Computed values

In$_2$Cu$_5$Sr [Immm, no. 71] by r²SCAN → mean Bader atomic volume of strontium 18.7 Å^3, mean Bader atomic volume of copper 16.4 Å^3, mean Bader atomic volume of indium 23.3 Å^3
a-SbTe (atomic ratio Sb:Te = 13:87) by r²SCAN+rVV10 (remark: a learned potential made the glass) → mass density (ρ) 5.82 g/cc
SrPd3Hf4O12 [Im-3] by r²SCAN → bulk modulus K 217 GPa
IrMg$_2$CuO$_6$ [P2$_1$/c, no. 14] by r²SCAN → magnitude of m$_s$(Cu) with SOC 0.32 μB, magnitude of m$_s$(Ir) with SOC 0.82 μB
WSrBa$_2$O$_6$ [R-3, no. 148], substitutional vanadium impurity at the tungsten site by HSE → (+2/+1) charge transition level above the VBM 0.73 eV, (+2/+1) charge transition level below the CBM 3.71 eV, (+1/-1) charge transition level above the VBM 1.72 eV, (+1/-1) charge transition level below the CBM 2.72 eV, (-1/-2) charge transition level above the VBM 3.20 eV, (-1/-2) charge transition level below the CBM 1.24 eV
NdThCo4 [R3m] by r²SCAN → G 29 GPa, Young modulus 78 GPa
NaRuF6 [R-3] by r²SCAN → cell length c 14.74 Å, calculated density 3.395 g/cc, mean nearest-neighbour distance 1.919 Å; vs lab value: a = 5.31, c = 14.77 Å (powder XRD)
Au$_2$RhMg$_8$ [C2/m, no. 12] by r²SCAN → unscreened plasma energy of the conduction electrons 5.73 eV, lowest of the three principal unscreened plasma energies 4.84 eV, lowest bulk plasmon energy 10.72 eV, plasmonic quality factor −ε$_1$/ε$_2$ at 633 nm 0.58, solar-weighted absorptance of an optically thick sample 25 %, visible light transmission (VLT) through a 10 nm film 24 %
InAu$_4$Pd$_5$ [P4/mmm, no. 123] by r²SCAN → Pd–Au nearest-neighbor distance 2.76 Å, Pd–In nearest-neighbor distance 2.76 Å
C4H6AgN3 [I-42d], Va_H defect, 16e (0.06, 0.62, 0.63), μi from equilibrium with the host's decomposition phases by r²SCAN+rVV10 with HSE06 band edges → defect formation energy with E$_F$ halfway between the VBM and CBM 1.26 eV
YNiSb (100) [F-43m]/FeF$_2$ (001) [P4$_2$/mnm] stack by r²SCAN+rVV10 with HSE06 band edges → E$_v$(film) - E$_v$(substrate) 1.75 eV, E$_c$(film) - E$_c$(substrate) -1.56 eV
TcU$_3$Rb$_2$O$_{12}$ [R-3m, no. 166] by r²SCAN → mean Bader atomic volume of rubidium 31.8 Å^3, mean Bader atomic volume of uranium 14.3 Å^3, mean Bader atomic volume of technetium 10.4 Å^3, mean Bader atomic volume of oxygen 16.7 Å^3
PdH$_2$S$_4$O$_{14}$ [P2$_1$/c, no. 14] by r²SCAN+rVV10 → specific heat c$_v$ at 298 K 0.670 J/g·K
Np$_3$PdCs$_2$O$_{12}$ [R-3m, no. 166] by r²SCAN+U → cell volume per atom 17.4 A^3/atom
MgBa$_3$O [Pm-3m, no. 221] by GGA-PBEsol → bulk modulus K 30 GPa
Pt$_9$VSc$_2$ [P4/mmm, no. 123] by r²SCAN → electric field gradient V$_{zz}$ at Sc 0.14 ×10²¹ V/m², η$_Q$(Sc) 0.00, Sc NQCC (absolute value) 0.730 MHz, highest NQR transition frequency for Sc 0.157 MHz, electric field gradient V$_{zz}$ at V -3.13 ×10²¹ V/m², η$_Q$(V) 0.00